TcP3 (Pnma) by HSE06+SOC => Seebeck coefficient at zero doping and 600 K with 1/τ(E) ∝ DOS(E) -277 μV K⁻¹, Seebeck coefficient at zero doping and 900 K with 1/τ(E) ∝ DOS(E) -122 μV K⁻¹
BaGa3Al (I4mm) by LDA => density of electronic states g(E) within roughly 0.2 eV on either side of the Fermi level 0.313 states/eV per atom
Cs4ThMo4O16 (P2/c) by r²SCAN => ΔE(VB1–VB2) 0.00 eV
CoRh5Pt6 (Immm) by r²SCAN => theoretical E_gap 0.00 eV
LuScAl2O6 (R3) by mBEEF (remark: doubtful: the cell isn't fully relaxed) => ΔEf -3.52 eV per atom
CdPdF6 (R-3) by r²SCAN => atomic volume 13.5 Å^3/atom; vs experimental value: volume = 13.40 Å³/atom (diffraction)
RbBiZnS3 (P21/m) by HSE06 => theoretical E_gap 2.73 eV
Y2Sc3Sn2 (C2/m) by r²SCAN => ρλ product along the least favorable axis 179 ×10⁻¹⁶ Ω m²
ZrB12(111)/ZnSiO3(100) junction by r2SCAN+rVV10 => smallest cross-interface atomic separation 1.41 Å
MgAg6Al (P4/mmm) by GAM => density of electronic states g(E) within roughly 0.2 eV on either side of the Fermi level 0.278 states/eV per atom
ZrS3 (P21/m), V_{S}, Wyckoff position 2e (0.03, 0.25, 0.83), at the chemical potential limit most favorable to the defect by r2SCAN+rVV10 with HSE06 band edges => defect formation energy ΔHD,q (q = 0, EF = EV) 0.24 eV
diamond-cubic Ge, V_{Ge} by r²SCAN => (0/-) acceptor level above the valence band 0.11 eV, (-/2-) double acceptor level above the valence band 0.24 eV, (2-/3-) triple acceptor level above the valence band 0.46 eV, (3-/4-) transition level above the valence band 0.59 eV